DFT results

r2SCAN+rVV10 gives Ca2PdSb2 (space group C2/m) an electron occupation of the 4d subshell per palladium atom of 9.5, an occupied Pd 4d band center relative to the Fermi level of -3.29 eV, an electron occupation of the 5s subshell per antimony atom of 1.7, an occupied Sb 5s band center relative to the Fermi level of -9.68 eV, an electron occupation of the 5p subshell per antimony atom of 4.2 and an occupied Sb 5p band center relative to the Fermi level of -2.88 eV.

r2SCAN+U gives K3Mn4F12 (space group Im-3m) a saturation magnetisation μ_0M_s of 0.80 T and a spin polarisation at the Fermi level of 100 %.

DFT (r2SCAN) gives Mg3Rh4Sn (space group P4/mmm) a color coordinate L* of 79, an a* coordinate in CIELAB color space of -1, a CIELAB b* (+ yellow, − blue) of 4 and a CIE 1976 a,b chroma of 4.

hybrid DFT (HSE06) gives a (01-12)-oriented CrMoF6 surface (space group R-3) (outermost layer F, subsurface 2 F, from the bulk band edges) a surface EA of 4.59 eV.

DFT (r2SCAN) predicts that Ti2Ni3CuAl2 (space group P3m1) has an elastic tensor component C11 of 292 GPa, an elastic tensor component C12 of 108 GPa, an elastic tensor component C13 of 94.1 GPa, an elastic tensor component C33 of 291 GPa, an elastic tensor component C44 of 56.7 GPa and an elastic tensor component C14 of 1.8 GPa.

r2SCAN + SOC gives LaCrTeO6 (space group P-31c) a MAE per unit volume of 0.056 MJ/m³ and a MAE of 0.042 meV per magnetic atom.

r2SCAN with HSE06 band edges gives a Li-for-Ca substitution (Li_Ca) in ordered Sr0.8Ca0.2O (space group I4/m) (remark: further charges may be stable) an acceptor level (0/-) above Ev of 0.88 eV and an acceptor level (0/-) below Ec of 4.01 eV.

r2SCAN + SOC predicts that Li3FeCuH6 (space group R-3m) has a spin-orbit-induced spin splitting in the valence band of 0.00 meV, a valence-band spin-splitting strength αv of 0.00 eV Å, a spin-splitting energy ΔE (CB) of 0.00 meV and a conduction-band spin-splitting coefficient α of 0.00 eV Å.

hybrid DFT (HSE06) gives a Cr-for-Sc substitution (Cr_Sc) in ScGeSbO6 (space group P42nm) a donor level (+/0) above Ev of 0.83 eV and a donor level (+/0) below Ec of 2.96 eV.

r2SCAN+U gives Sr2NiCmO6 (space group Fm-3m) a ΔE_hull of 47 meV/atom, a ρ of 7.29 g/cm^3, a net magnetic moment of 6 μB per formula unit and a ΔHf (incl. SOC) of -2.514 eV/atom.

hybrid DFT (HSE06) predicts that NbRu3Co2Al4 (space group P4mm) has a density of states within about 0.4 eV of the Fermi energy of 0.324 states/eV per atom.

r2SCAN+rVV10 predicts that CsYFeS3 (space group P21/m) has a Vzz at the Fe nucleus of -4.22 ×10²¹ V/m² and a ηQ(Fe) of 0.92.

DFT (r2SCAN) gives Cs4AgPO4 (space group P21/c) a net magnetization of 0.00 μB/atom.

DFT (r2SCAN) predicts that HfNi5 (space group P6/mmm) has a net magnetization of 0.26 μB/atom.

r2SCAN with HSE06 band edges predicts that a Sm-for-Hg substitution (Sm_Hg) in CuHg2AlS4 (space group I-4) (2c site (0, 0.5, 0.25), most favorable growth conditions for this defect) has a defect formation energy at the valence band maximum (q = +1) of 0.21 eV, a defect formation energy at the valence band maximum (q = 0) of 1.54 eV and a defect formation energy at the valence band maximum (q = -1) of 3.59 eV.

DFT (PBEsol) gives Mg7S2Se2Te3 (space group R3m) ((11-20)-plane biaxial strain: -1.5%) a computed VBM–CBM gap of 1.35 eV.

MACE-MPA-0+D3(BJ) (machine-learned potential) predicts that Ga2S3 (space group Cmc21) has an average volume per atom of 20.0 Å3/atom. In the lab, Ga2S3 (Cc) shows a volume of 21.34 Å³/atom (294 K, diffraction).

hybrid DFT (HSE06) predicts that wolframite-type ScNbO4 (space group P2/c) (+1% uniaxial strain along [001]) has an average volume per atom of 11.6 Å3/atom.

r2SCAN+rVV10 predicts that Eu2PI (space group R-3m) has a G of 25.2 GPa, a Young's modulus (Y) of 61.1 GPa, a Poisson ratio (ν) of 0.21, a ρ of 6.18 g/cm^3, a bulk modulus of 35.5 GPa and a universal anisotropy factor AU of 0.82.

HSE06+D3 predicts that zinc-blende GaN (space group F-43m) has a computed direct gap Eg^dir of 3.17 eV, a computed electronic band gap Eg with SOC included of 3.16 eV, a ρ of 6.25 g/cm^3 and a signed distance to the hull of all other phases (positive above) of 10 meV/atom. When it is measured, the band gap is 3.23 eV (cubic, 300 K) and the density is 6.095 g/cm³ (zincblende).

r2SCAN+rVV10 gives LaY2Bi3 (space group P-3m1) (remark: metallic, and in good metals electrons carry most of the heat) a K/G of 1.69, a vl of 3.60 km s⁻¹, a shear wave velocity of 2.07 km s⁻¹, a Debye sound velocity vD of 2.30 km s⁻¹, a characteristic Debye temperature Θ of 214 K and a minimum lattice thermal conductivity of 0.42 W/m·K.

r2SCAN+rVV10 gives P63/mcm Ta5N6(0001) on R-3 CaPtF6(01-12) (remark: this method failed a lab check: work of separation) a W_sep of 4.47 J/m^2.

r2SCAN with HSE06 band edges predicts that O vacancy in LaNbO4 (space group I41/a) has a double acceptor level (-/2-) above Ev of 5.48 eV.

r2SCAN+rVV10 with HSE06 band edges predicts that a sillenite Bi12SiO20(100)/cubic GaN(100) stack has a band offset VBM(Bi12SiO20) − VBM(GaN) of -0.169 eV.

r2SCAN+D3(BJ) gives In2Al3PAs4 (space group Imm2) a computed VBM–CBM gap of 1.59 eV.

DFT (r2SCAN) predicts that Pd8Zn3Al4Ge (space group Pm-3m) has a formation energy from the elements of -0.69 eV/atom.

r2SCAN+rVV10 gives NiPdAu2Bi6 (space group P21/c) a bare plasma frequency ωpl of 3.86 eV, a square root of the mean-square Fermi velocity of 5.58 ×10⁵ m/s, an electrical resistivity times electron MFP of 19.7 ×10⁻¹⁶ Ω m², a minimum plasma energy ħω_p of 3.62 eV, a maximum plasma frequency of 4.13 eV and a ρλ product along the best axis of 17.8 ×10⁻¹⁶ Ω m².

HSE06 + SOC predicts that BaZnPF (space group P4/nmm) has an undoped electrical conductivity over relaxation time along the a axis at 600 K of 0.00012 ×10¹⁸ per Ω m s, an undoped electrical conductivity over relaxation time along the a axis at 900 K of 0.0097 ×10¹⁸ per Ω m s, an intrinsic c-axis conductivity per unit relaxation time (σc/τ) at T = 600 K of 5.6e-06 ×10¹⁸ per Ω m s and an intrinsic c-axis conductivity per unit relaxation time (σc/τ) at T = 900 K of 0.00035 ×10¹⁸ per Ω m s.

PBEsol+DMFT at 600 K with a fixed double counting, paramagnetic predicts that Ni2Pd4Cu3 (space group I4/mmm) (double counting: fixed, bands: pbesol, kelvin: 600) has a computed paramagnetic-phase band gap from dynamical mean-field theory of 0.0 eV, a max. long-lived local moment mz (DMFT, PM phase) of 0.64 μB and a largest instantaneous local magnetic moment along one axis from DMFT of 1.07 μB.

r2SCAN+rVV10 gives EuMg5Sb4 (space group P-3m1) a first-neighbor distance r(Mg–Sb) of 2.83 angstrom and a first-neighbor distance r(Eu–Sb) of 3.30 angstrom.

DFT (r2SCAN) predicts that Sr2PtO3 (space group Immm) has a spontaneous polarization of 0.0 μC/cm².

r2SCAN+U shifted to the HSE06 gap predicts that K2BaFeO4 (space group I-4) has a lowest photon energy with direct absorption coefficient α_dir ≥ 1 μm⁻¹ of 3.15 eV, a computed onset energy in excess of the band gap Eg of 0.06 eV, a lowest photon energy with direct absorption coefficient α_dir ≥ 10 μm⁻¹ of 3.26 eV, a direct absorption coefficient at 589 nm of 0.00 per μm and a photovoltaic efficiency limit of a 0.5 μm film from direct optical transitions of 3.1 %.